DFT results

## triclinic KTaH$_{2}$Cl$_{8}$ (P$\bar{1}$, triclinic)
HSE results
calculated least direct gap: 4.11 eV
calculated band gap with spin-orbit coupling: 3.97 eV
calculated least direct gap with spin-orbit coupling: 4.03 eV

## rhombohedral Tl$_{3}$Dy$_{3}$PaS$_{8}$ (R$\bar{3}$m, rhombohedral)
r2SCAN+rVV10 results
remark: 4f levels left out
calculated least direct gap: 0.58 eV

## tetragonal FrBr$_{2}$ (I4/mmm, tetragonal)
HSE results
calculated least direct gap: 2.64 eV
calculated band gap with spin-orbit coupling: 2.55 eV
calculated least direct gap with spin-orbit coupling: 2.55 eV

## monoclinic MgSi$_{2}$O$_{5}$ (P2/c, monoclinic)
HSE results
calculated least direct gap: 6.88 eV

## monoclinic AgBO$_{2}$ (C2/m, monoclinic)
HSE results
calculated least direct gap: 3.28 eV
calculated band gap with spin-orbit coupling: 3.21 eV

## diamond cubic Si (Fd$\bar{3}$m, cubic)
r2SCAN+D3 results
calculated least direct gap: 2.74 eV
experiment: smallest direct gap 3.4 eV (298 K, at Γ)

## Ni3Fe2Ti(PO4)6 (R3)
r2SCAN+U results
calculated least direct gap: 0.07 eV

## AgCrTiS4 (I212121)
HSE results
calculated least direct gap: 0.68 eV
calculated band gap with spin-orbit coupling: 0.67 eV

## Y6CoTe5 (C2/m)
HSE results
calculated least direct gap: 0.19 eV

## monoclinic Rb$_{3}$CrNp$_{2}$S$_{6}$ (C2/m, monoclinic)
HSE results
calculated least direct gap: 1.27 eV

## rhombohedral ThZnAsN (R$\bar{3}$m, rhombohedral)
HSE results
calculated least direct gap: 1.46 eV
calculated band gap with spin-orbit coupling: 1.23 eV
calculated least direct gap with spin-orbit coupling: 1.36 eV

## triclinic LiAsSe$_{2}$ (P1, triclinic)
HSE results
calculated least direct gap: 1.39 eV
calculated band gap with spin-orbit coupling: 1.29 eV
experiment: LiAsSe2 (Cc): optical gap 1.06 eV (at an unstated temperature), band gap 1.06 eV (powder)

## tetragonal HgGe$_{2}$S$_{4}$ (I4/m, tetragonal)
r2SCAN+rVV10 results
calculated least direct gap: 1.53 eV
calculated band gap with spin-orbit coupling: 1.52 eV

## orthorhombic BiInO$_{3}$ (Pnma, orthorhombic)
HSE results
calculated least direct gap: 3.82 eV

## orthorhombic SrCaCuS$_{3}$ (Cmcm, orthorhombic)
HSE results
calculated least direct gap: 0.82 eV

## orthorhombic BaCaSn (Pnma, orthorhombic)
HSE results
calculated least direct gap: 0.68 eV
calculated band gap with spin-orbit coupling: 0.56 eV